* NiHg7As8P8 [P1]: r²SCAN+rVV10 rigidity modulus 14 GPa, Young's modulus 36 GPa
* La$_{2}$Au$_{4}$Zn$_{3}$Al [P$\bar{4}$m2]: r²SCAN rigidity modulus 13.8 GPa, Young's modulus 39.6 GPa, Poisson ratio 0.43, density ρ 10.3 g/cm³, bulk modulus 96.8 GPa, Ranganathan–Ostoja-Starzewski anisotropy index 7.5
* Gd$_{2}$Mo$_{2}$O$_{7}$ [I4$_{1}$/a]: r²SCAN+U rigidity modulus 89.5 GPa, Young's modulus 233 GPa, Poisson ratio 0.30, density ρ 7.35 g/cm³, bulk modulus 194 GPa, Ranganathan–Ostoja-Starzewski anisotropy index 0.01; vs lab value: Gd2Mo2O7 (Fd-3m): bulk modulus 151.8 GPa (powder, 295 K, synchrotron XRD in a diamond anvil cell)
* Ca$_{2}$TeS [R$\bar{3}$m]: r²SCAN+rVV10 rigidity modulus 34.3 GPa, Young's modulus 83.9 GPa, Poisson ratio 0.22, density ρ 3.67 g/cm³, bulk modulus 50.6 GPa, Ranganathan–Ostoja-Starzewski anisotropy index 0.35
* Zr$_{5}$Ge$_{2}$Bi$_{2}$ [Cmce]: r²SCAN rigidity modulus 35.5 GPa, Young's modulus 95.6 GPa, Poisson ratio 0.35, density ρ 8.49 g/cm³, bulk modulus 105 GPa, Ranganathan–Ostoja-Starzewski anisotropy index 3.8
* Y$_{5}$Ge$_{3}$ [P6$_{3}$/mcm]: r²SCAN rigidity modulus 55.3 GPa, Young's modulus 133 GPa, Poisson ratio 0.20, density ρ 5.46 g/cm³, bulk modulus 73.0 GPa, Ranganathan–Ostoja-Starzewski anisotropy index 0.11; vs lab value: density 5.57 g/cm³ (Mn5Si3 type, X-ray diffraction)
* Heusler LiAg$_{2}$Sn: GGA-PBEsol rigidity modulus 22 GPa, Young's modulus 59 GPa
* BaAg$_{5}$Al$_{7}$ [Imm2]: r²SCAN rigidity modulus 47.9 GPa, Young's modulus 120 GPa, Poisson ratio 0.25, density ρ 5.92 g/cm³, bulk modulus 78.4 GPa, Ranganathan–Ostoja-Starzewski anisotropy index 0.22
* V$_{3}$Ru$_{3}$Ir$_{2}$ [Pmmm]: r²SCAN rigidity modulus 115 GPa, Young's modulus 306 GPa, Poisson ratio 0.33, density ρ 12.8 g/cm³, bulk modulus 292 GPa, Ranganathan–Ostoja-Starzewski anisotropy index 0.70
* Ag4TeO5 [I-4m2]: r²SCAN rigidity modulus 29 GPa, Young's modulus 77 GPa
* Li2CdPb [Fm-3m]: r²SCAN rigidity modulus 14.9 GPa, Young's modulus 39.3 GPa, Poisson ratio 0.32, density ρ 7.05 g/cm³, bulk modulus 36.2 GPa, Ranganathan–Ostoja-Starzewski anisotropy index 9.8
* Y$_{2}$NbIr$_{3}$ [P6$_{3}$/mmc]: r²SCAN rigidity modulus 66.6 GPa, Young's modulus 178 GPa, Poisson ratio 0.34, density ρ 12.5 g/cm³, bulk modulus 184 GPa, Ranganathan–Ostoja-Starzewski anisotropy index 1.0
* LaMgGa2Al [I-4m2]: r²SCAN rigidity modulus 44.3 GPa, Young's modulus 109 GPa, Poisson ratio 0.24, density ρ 5.12 g/cm³, bulk modulus 68.8 GPa, Ranganathan–Ostoja-Starzewski anisotropy index 0.14
* Cu$_{2}$ZrTeSeS [C2/m]: r²SCAN rigidity modulus 20.6 GPa, Young's modulus 53.5 GPa, Poisson ratio 0.30, density ρ 5.52 g/cm³, bulk modulus 38.8 GPa, Ranganathan–Ostoja-Starzewski anisotropy index 0.87
* ScCo$_{2}$Sn$_{2}$ [Pmmn]: r²SCAN rigidity modulus 59 GPa, Young's modulus 147 GPa
* spinel magnesium cobaltite: r²SCAN rigidity modulus 84 GPa, Young's modulus 222 GPa